Calculated properties

rhombohedral BaNiCo3O8 (barium nickel cobalt oxide) (R-3m) was studied in r2SCAN+U, where its energy above hull equals 51 meV/atom and its density equals 4.71 g/cm³.
Within r2SCAN, half-Heusler GdPtSb is found to have an electrons per atom (filled shells, Gd 5d) of 2.2, a band centre from the valence band top (filled shells, Gd 5d) of -2.97 eV, an electrons per atom (filled shells, Gd 4f) of 7.1, a band centre from the valence band top (filled shells, Gd 4f) of -5.25 eV, an electrons per atom (filled shells, Pt 5d) of 9.0 and a band centre from the valence band top (filled shells, Pt 5d) of -3.67 eV.
tetragonal Ni-Al compound Ni8Al (I4/mmm) was studied in PBEsol+SOC, where its net moment equals 0.31 μB/atom.
Within r2SCAN, hexagonal Ce-Rh-Sn compound CeRhSn (P-62m) is found to have an electrons per atom (filled shells, Sn 5s) of 1.3, a band centre from the Fermi level (filled shells, Sn 5s) of -7.56 eV, an electrons per atom (filled shells, Sn 5p) of 2.6 and a band centre from the Fermi level (filled shells, Sn 5p) of -2.58 eV.
Within r2SCAN + SOC, mobile electrons in orthorhombic Cu2S2Se2SiZn (Fmm2) is found to have a Seebeck coefficient at 600 K (doping 1e+18 per cm³) of -382 μV/K, a Seebeck coefficient at 600 K (doping 1e+19 per cm³) of -198 μV/K and a Seebeck coefficient at 600 K (doping 1e+20 per cm³) of -98 μV/K.
monoclinic Sr3In2As4 (strontium indium arsenide) (C2/c) (for T = 300 K) was studied in r2SCAN+rVV10, where its lattice thermal conductivity within one 100 nm grain (a) equals 0.87 W/(m K), its lattice thermal conductivity within one 100 nm grain (b) equals 0.94 W/(m K) and its lattice thermal conductivity within one 100 nm grain (c) equals 0.74 W/(m K).
Within r2SCAN, Hf3Zn3N (Fd-3m) is found to have a vibrational free energy (50 K) of 35 meV/atom, a vibrational free energy (100 K) of 32 meV/atom, a vibrational free energy (200 K) of 13 meV/atom, a vibrational free energy (298 K) of -15 meV/atom, a vibrational free energy (600 K) of -146 meV/atom and a vibrational free energy (1000 K) of -377 meV/atom.
RbCoF3 (Pm-3m) was studied in AM05, where its spin moment of Co equals 2.47 μB. In experiments on RbCoF3 (phase not stated), the ordered moment is 3 μB (for Co, 4.2 K).
Ti on the Y site in AlB2-type B2Y (substituted fraction x = 1/8) was studied in HSE06 (remark: doubtful: it includes the strain energy of another functional's geometry), where its substitution energy equals -0.51 eV.
orthorhombic Y-Pt-Al compound YPt2Al (Pnma) was studied in r2SCAN, where its nearest neighbours (Pt–Al) equals 2.53 Å and its nearest neighbours (Y–Pt) equals 3.01 Å.
monoclinic B2Mg3O8Pt (C2/m) was studied in HSE06, where its calculated band gap equals 4.09 eV.
BiAlS2 (P3m1) was studied in r2SCAN+rVV10, where its width of hyperbolic range equals 1.32 eV and its mean interband ε2 from 800 to 2500 nm equals 0.01.
tetragonal Sc-Pt-Co compound ScPtCo2 (P4/mmm) (under 10 GPa) was studied in PET-OMat-S (machine-learned potential) (remark: doubtful: it relaxed to a cell whose proportions differ from the given one's by over 8%), where its lowest optical phonon at the zone centre (negative if imaginary) equals 154.8 cm⁻¹.
ZrMn3B2 (P6/mmm) was studied in r2SCAN + SOC, where its orbital moments (spins along c, Zr) equals -0.002 μB.
Within HSE06, rock-salt AsGa (Fm-3m) is found to have a volume of 18.9 Å³/atom. In the lab, AsGa (F-43m) shows a volume of 22.59 Å³/atom (diffraction).
monoclinic C12H10Li2O6 (C2/c) was studied in r2SCAN+rVV10, where its mean Bader basin volume (Li) equals 3.1 Å³, its mean Bader basin volume (H) equals 4.7 Å³, its mean Bader basin volume (C) equals 10.0 Å³ and its mean Bader basin volume (O) equals 18.0 Å³.
monoclinic SrZn2Ge2 (strontium zinc germanide) (C2/m) was studied in r2SCAN, where its mean Bader basin volume (Sr) equals 18.9 Å³, its mean Bader basin volume (Zn) equals 16.6 Å³ and its mean Bader basin volume (Ge) equals 24.6 Å³.
orthorhombic Ca-Pd-Ag compound Ca2Pd2Ag (Immm) was studied in r2SCAN, where its field gradient Vzz (Ca) equals -1.84 ×10²¹ V/m², its field gradient's asymmetry (Ca) equals 0.97, its quadrupole coupling size (Ca) equals 1.82 MHz, its highest NQR line (Ca) equals 0.350 MHz, its field gradient Vzz (Ag) equals 10.6 ×10²¹ V/m² and its field gradient's asymmetry (Ag) equals 0.87.
Within r2SCAN + SOC, mobile electrons in triclinic AlGaMgSe3Te (P1) is found to have a Seebeck coefficient at 600 K (doping 1e+18 per cm³) of -535 μV/K, a Seebeck coefficient at 600 K (doping 1e+19 per cm³) of -341 μV/K, a Seebeck coefficient at 600 K (doping 1e+20 per cm³) of -172 μV/K and a Seebeck coefficient at 600 K (doping 1e+21 per cm³) of -67 μV/K.
orthorhombic C4H4AgF4N2NbO (Cmce) was studied in r2SCAN+rVV10, where its energy above hull equals 202 meV/atom, its cohesive energy equals 5.02 eV/atom and its density equals 3.08 g/cm³.
tetragonal Al2CuPSe2 (I-4m2) was studied in PBEsol, where its bulk modulus equals 78 GPa.
monoclinic Fr2Pu3S6 (francium plutonium sulfide) (C2/m) was studied in HSE06, where its calculated band gap equals 0.00 eV.
C10H10CaO8S2 (P-1) was studied in r2SCAN+rVV10, where its elastic constant (C11) equals 28.5 GPa, its elastic constant (C12) equals 16.2 GPa, its elastic constant (C13) equals 21.2 GPa, its elastic constant (C22) equals 40.9 GPa, its elastic constant (C23) equals 29.0 GPa and its elastic constant (C33) equals 72.9 GPa.
Within HSE06, triclinic C4H3Cl4O4Rb (P-1) is found to have a calculated least direct gap of 5.79 eV and a calculated band gap with spin-orbit coupling of 5.71 eV.
Within r2SCAN+U, CsRbMnF5 (Pmmm) is found to have a distance to the next valence band of its spin of 1.48 eV.
Within r2SCAN+rVV10 with HSE06 band edges, a S-site vacancy in monoclinic Cu2MgSSiTe3 (Cm) is found to have a zero phonon line (hole capture at charge -1) of 1.28 eV, a relaxation energy (hole capture at charge -1) of 0.24 eV, an emission peak if radiative (hole capture at charge -1) of 1.04 eV and an emission width at 300 K (hole capture at charge -1) of 0.27 eV.
Within DD-r2SCANH with spin-orbit coupling, monoclinic WO3 (tungsten oxide) (P21/c) is found to have a calculated band gap of 3.48 eV. In experiments on WO3 (phase not stated), the band gap is 2.7 eV (indirect, approximate).
Within r2SCAN, cubic KNa4Pd3F12 (potassium sodium palladium fluoride) (Im-3) is found to have a magnetisation of 0.043 T and a spin polarisation at Fermi level of -100 %.
An In-site vacancy in orthorhombic InGa2N3 (indium gallium nitride) (Cmc21) (in equilibrium with the host's decomposition products) was studied in r2SCAN with HSE06 band edges (remark: further charges may be stable), where its formation energy with Fermi level at valence band top (charge +3) equals 4.09 eV, its formation energy with Fermi level at valence band top (charge +2) equals 4.77 eV, its formation energy with Fermi level at valence band top (charge +1) equals 5.47 eV, its formation energy with Fermi level at valence band top (charge 0) equals 6.03 eV, its formation energy with Fermi level at valence band top (charge -1) equals 7.28 eV and its formation energy with Fermi level at valence band top (charge -2) equals 8.81 eV.
Within HSE06, a neutral N interstitial in orthorhombic BaLaNO (Pmc21) (32 atoms per supercell) is found to have a largest shift of a host atom of 0.236 Å.
ScZrRh6 (P4/mmm) was studied in r2SCAN, where its shear modulus equals 106 GPa, its Young's modulus equals 273 GPa, its Poisson ratio equals 0.29, its density equals 10.4 g/cm³, its hydrostatic bulk modulus equals 217 GPa and its universal anisotropy index equals 0.61.
Mobile holes (h⁺) in rhombohedral K4PbF6 (potassium lead fluoride) (R-3c) was studied in HSE06 + SOC (remark: The holes are so heavy that they may hop rather than move in bands, which the calculation assumes), where its highest power factor over relaxation time (300 K) equals 8.7 ×10¹⁰ W/(m K² s), its highest power factor over relaxation time (600 K) equals 9.2 ×10¹⁰ W/(m K² s) and its highest power factor over relaxation time (900 K) equals 7.7 ×10¹⁰ W/(m K² s).